DFT-r2SCAN predicts that a dilute Pt solute in alpha-MoSi2 (space group I4/mmm) (remark: it replaces Mo; with a chemical potential of -1.41 eV for the replaced atom) has a heat of solution ΔH_sol from the pure element of 0.91 eV.

DFT (LDA) gives GeAlSbSe (space group P3m1) a single-crystal elastic constant C13 of 16.52 GPa, a single-crystal elastic constant C33 of 24.13 GPa, a single-crystal elastic constant C44 of 10.37 GPa and a Poisson's ratio (Hill) of 0.249.

r2SCAN+rVV10 predicts that Bi3Te2Se (space group P-3m1, No. 164) has a total magnetic moment per atom of 0.00 μB per atom.

vdW-DF2 gives the Na2ThAg2Se4 (001) surface (space group C2/m, No. 12) (6.9-Å-thick slab) a surface ionisation energy of 4.17 eV.

DFT-r2SCAN predicts that Ti4In3 (space group P6/mmm, No. 191) has a highest spin moment in any atom-centred sphere of 0.50 μ_B.

When SrMnBi2 (I4/mmm) is measured, the ordered moment is 3.75 μB (single crystal, for Mn, 10 K, single-crystal neutron diffraction). DFT-PBEsol gives SrMnBi2 (space group C2, No. 5) (remark: doubtful) a max. atomic spin moment m_s of 3.851 μ_B.

DFT-r2SCAN gives Pd2AuZn9 (space group P4/mmm) a free-carrier plasma energy without interband screening of 8.35 eV, a minimum Drude plasma frequency over polarization directions of 8.04 eV, a first (lowest) plasmon energy of 13.18 eV, a plasmonic FOM (−Re ε/Im ε) at 633 nm of 1.0, an α_s (opaque sample) of 21 % and a luminous transmittance of a 10 nm thick film of 27 %.

r2SCAN and HSE06 gives La4MnOSe6 (space group P6_3mc, No. 186) a longitudinal piezoelectric e constant maximised over direction of 0.58 C/m2, a largest longitudinal piezoelectric charge coefficient of 7.8 pC/N, a maximum shear piezoelectric coefficient d of 17.4 pC/N, a magnitude of the hydrostatic piezoelectric coefficient d_h of 3.4 pC/N, a maximum longitudinal g coefficient of 37.5 mV m/N and a largest squared electromechanical coupling coefficient for thickness vibration of 1.5 %.

r2SCANh gives Pb8MnZr7O24 (space group Pm-3m, No. 221) a density of 8.12 g/cm3 and an energy relative to competing phases of 104 meV/atom.

DFT-r2SCAN predicts that monazite-type PbCrO4 has a stiffness matrix element C44 of 26.9 GPa, a stiffness matrix element C55 of 14.3 GPa, a stiffness matrix element C66 of 17.5 GPa, a stiffness matrix element C15 of 2.3 GPa, a stiffness matrix element C25 of -6.9 GPa and a stiffness matrix element C35 of -2.4 GPa.

HSE06+D3 gives a freestanding sheet of H2Cd2O3 (space group P-3m1, No. 164) (2-layer-thick film) a cleavage energy of 0.42 J/m2.

SevenNet-l3i5 (machine-learned potential) predicts that FeB-type ZrGe has an E_f of -0.81 eV/atom.

DFT (LDA) predicts that Hf2AlO5 (space group Cmcm, No. 63) has a density of states within about 0.4 eV of the Fermi energy of 0.194 states/eV per atom.

DFT-r2SCAN predicts that Ta6Rh5Pd (space group Immm, No. 71) has an imaginary part of the dielectric constant due to interband transitions at 3 eV of 17 and an imaginary part of the dielectric constant due to interband transitions at 5 eV of 13.

DFT-r2SCAN gives the V3W6Mo2 (010) surface (space group C2/m, No. 12) a workfunction of 4.76 eV.

DFT-HSE06 predicts that the V(Ga)–Be(Ga) pair in CuAu-I ordered In0.5Ga0.5As (alloy with ordered site occupancy) (remark: Be_Ga–v_Ga(-1) can rearrange into a lower defect; Be_Ga–v_Ga can rearrange into a lower defect) has a net magnetic moment of the defect with charge -1 of 1 μ_B.

r2SCAN+rVV10 gives Cs2SeI4 (space group I4/mmm, No. 139) an effective hole mass parallel to the ab plane of 4.8 m0.

DFT-HSE06 predicts that K6CdF8 (space group Fm-3m, No. 225) has a calculated energy band gap of 6.82 eV.

r2SCAN+rVV10 predicts that BaSrMgSe3 (space group Pnma, No. 62) has a Ba RMS displacement per axis at 298 K of 0.103 Å, a Sr RMS displacement per axis at 298 K of 0.108 Å, a Mg RMS displacement per axis at 298 K of 0.103 Å and a Se RMS displacement per axis at 298 K of 0.105 Å.

DFT-r2SCAN predicts that Ti5Rh6Al (space group Immm, No. 71) has a PDOS(E_F) of titanium 3d orbitals per eV per atom of Ti of 0.95, a PDOS(E_F) of rhodium 4d orbitals per eV per atom of Rh of 0.30 and a PDOS(E_F) of aluminum 3p orbitals per eV per atom of Al of 0.42.

r2SCAN with HSE06 band edges gives S(i) in Al2CS (space group P-4m2, No. 115) (remark: further charges may be stable) an unpaired electron count at charge +1 of 1.

DFT-r2SCAN gives Hg(OH)F (space group P2_12_12_1, No. 19) an average phonon frequency of the Hg atoms of 85 cm^-1, an average phonon frequency of the O atoms of 436 cm^-1, an average phonon frequency of the H atoms of 1632 cm^-1 and an average phonon frequency of the F atoms of 201 cm^-1.

DFT-HSE06 gives CeAgOS (space group P4/nmm) a total magnetic moment per atom of 0.25 μB per atom.

DFT-r2SCAN predicts that ThCu2Si2 (space group I4/mmm, No. 139) has a compression modulus of 138 GPa.

r2SCAN+rVV10 gives PdPt3Se8 (space group R-3m, No. 166) a mean Bader basin volume V_Bader of Pd of 15.5 Å^3, a mean Bader basin volume V_Bader of Pt of 17.5 Å^3 and a mean Bader basin volume V_Bader of Se of 25.3 Å^3.

Boltzmann equation in PET-MAD, on a structure that the potential relaxed and DFT didn't predicts that CaBi4Si3O13 (space group P6_3, No. 173) (temperature: 300) has a mean relative phonon linewidth at 300 K (BTE, machine-learning potential) of 12.59 %.

DFT-r2SCAN predicts that the scheelite-type AgTcO4 (101) surface (Ag-terminated, with O beneath) has an average surface stress (f_xx + f_yy)/2 (positive in tension) of 0.2 N/m.

DFT-HSE06 predicts that H(i) in zircon (ZrSiO4) (remark: shallow levels aren't counted) has a highest stable charge state of 1 e and a min. stable charge state of -1 e.

DFT-r2SCAN predicts that MgTi2Si2 (space group P4/mbm, No. 127) has a compression modulus of 119 GPa.

r2SCAN+rVV10 gives RbYMnTe3 (space group Cmcm, No. 63) an electron band mass of 2.00 m0.

DFT-r2SCAN predicts that NiPd3Pt12 (space group P4/mmm, No. 123) has a magnetic polarization J of 0.21 T and a spin polarization of the density of states at the Fermi level of -30 %.

DFT-HSE06 gives LuCr4Am3O12 (space group Pm, No. 6) a calculated energy band gap of 3.04 eV.